Computed values

Crystal; Symmetry; Case; Method; Remark; Result; measured
orthorhombic ReTi₃B₆; No. 38; -; r2SCAN; -; volume 9.1 Å^3/atom; -
tetragonal Ba₅O₉; No. 107; -; r2SCAN; -; volume 17.5 Å^3/atom; -
RuOs3Si4; R3; -; r2SCAN; without LO-TO splitting; highest phonon wavenumber at q = 0 (without LO–TO splitting) 472 cm^-1; -
γ-AlTi; -; -; r2SCAN; -; "lowest zone-centre optic mode frequency (negative when imaginary) 278.3 cm^-1; ρ_ph(300 K) in the ab plane 14.51 μΩ·cm; phonon-induced electrical resistivity in the c direction at room temperature 26.51 μΩ·cm; λ 0.384; 300 K electron mean free path 6.111 nm"; AlTi (phase not stated): resistivity = 48.5 μΩ cm (fused sample)
rhombohedral Ca₈Tl₂O₉; No. 166; -; r2SCAN; -; magnetic moment 0.00 Bohr magnetons per atom; -
tetragonal PuNpO₄; No. 123; -; r2SCAN; -; "mean Li half-cell voltage on discharge to 0.05 V 0.25 V; specific capacity Q for Li at potentials ≥ 0.05 V 393 mAh/g; ΔV/V (Li half-cell, discharged to 0.05 V) 75 %"; -
monoclinic Tl₃BSe₃; No. 11; -; a fit to the RPA's screening (on r2SCAN's bands); -; range-separation parameter 1.15 Å⁻¹; -
monoclinic CuFe₂Sn₂O₁₀H₄; No. 14; -; PBE0; -; volume 9.2 Å^3/atom; -
ZnTe; F-43m; -; PBEsol; -; harmonic mean of the directional hole effective masses 0.182 m0; hole mass = 0.68 m_e
MnP-type IrSi; No. 62; -; PBE; -; D(E) averaged from about 0.2 eV below to about 0.2 eV above E_F 0.365 states/eV per atom; -
hexagonal Nb₂TiCN₂; No. 187; -; SevenNet-0 (machine-learned potential); -; "elastic stiffness c44 90.48 GPa; ν_H 0.309; longitudinal wave speed c_L in a polycrystal 8.174 km/s; v_t (polycrystal) 4.297 km/s; elastic Debye temperature θ_D 643.9 K"; -
B2 HgLa; -; -; PBEsol; without LO-TO splitting; highest phonon wavenumber at q = 0 (without LO–TO splitting) 80 cm^-1; -
hexagonal PdLuGe; No. 186; -; r2SCAN; -; D(E) averaged from about 0.2 eV below to about 0.2 eV above E_F 0.495 states/eV per atom; -
ZnO; P42/mnm; -1% uniaxial strain along [001]; PBE; -; lowest zone-centre optic mode frequency (negative when imaginary) 55.15 cm^-1; -
cubic FeTi; No. 221; -; LDA; -; volume 12.0 Å^3/atom; volume = 13.18 Å³/atom (diffraction)
rhombohedral GeC; No. 166; ε_[1-100] = +1%, uniaxial; PBEsol; -; "lowest zone-centre optic mode frequency (negative when imaginary) 128.7 cm^-1; orientation-averaged phonon thermal conductivity at room temperature 132.3 W/mK; lattice thermal conductivity perpendicular to the c axis at room temperature 141.4 W/mK; lattice thermal conductivity in the c direction at room temperature 114.0 W/mK; mean κ_lat of the monoisotopic crystal at room temperature 196.1 W/mK"; -
tetragonal CuBaSb₂; No. 129; -; r2SCAN+rVV10, for the best-conducting or the mean polarisation; -; lowest plasmon energy ħω_p (highest-conductivity or averaged polarization) 2.24 eV; -
tetragonal Al₂CdY; No. 123; -; r2SCAN; -; volume 20.7 Å^3/atom; -
rhombohedral BeRb₄P₂; No. 166; -; r2SCAN+rVV10; -; "crystallographic density D_x 2.77 g/cc; energy relative to competing phases -62 meV per atom; E_coh per atom 2.53 eV atom⁻¹"; -
thortveitite-type Sc₂Si₂O₇; -; -; r2SCAN; -; magnetic moment 0.00 Bohr magnetons per atom; -
TiN: the TiN(001) surface with 1 N and 4 O added, structure 0a172c; -; -; PBEsol; -; E − E_start 1.07 eV; -
phase III KNO₃; -; -; r2SCANh; -; volume 15.1 Å^3/atom; volume = 15.04 Å³/atom (123 K, diffraction)
rhombohedral NaNGeO; No. 160; -; SCAN; -; volume 17.1 Å^3/atom; -
orthorhombic CoMnRbH₅; No. 74; -; r2SCAN; -; "crystallographic density D_x 3.71 g/cc; E_coh per atom 2.58 eV atom⁻¹"; -
rock-salt BaSe; -; +1.5% (001) biaxial strain, out-of-plane dimension fixed; PET-MAD-S 1.6+D3(BJ) (machine-learned potential); -; "strain energy 5.296 meV per atom; mean biaxial stress (tension positive) 1.488 GPa"; -
tetragonal SiO₂; No. 139; -; r2SCAN; -; magnetic moment 0.00 Bohr magnetons per atom; -
tetragonal TiZrHf₂N₄; No. 99; -; PBEsol; -; "lowest zone-centre optic mode frequency (negative when imaginary) 114.9 cm^-1; ρ_ph(300 K) in the ab plane 19.93 μΩ·cm; phonon-induced electrical resistivity in the c direction at room temperature 20.46 μΩ·cm; λ 0.939; 300 K electron mean free path 4.004 nm"; -
orthorhombic VTaN₂; No. 38; +1.6% (001) biaxial strain, out-of-plane dimension fixed; PBE; doubtful; D(E) averaged from about 0.2 eV below to about 0.2 eV above E_F 0.102 states/eV per atom; -
InBN2; P-4m2; -; SevenNet-0 (machine-learned potential); -; heat of formation 0.00 eV atom⁻¹; -
TaS2; -; sheet, two layers, parallel, S over a hollow; optB88-vdW; -; computed band-gap energy 0.00 eV; -
orthorhombic perovskite CrYbO₃; -; -; r2SCAN+U; -; "crystallographic density D_x 8.47 g/cc; energy relative to competing phases -32 meV per atom"; -
rhombohedral MoTiNa₂O₆; No. 148; -; HSE06; -; heat of formation -2.35 eV atom⁻¹; -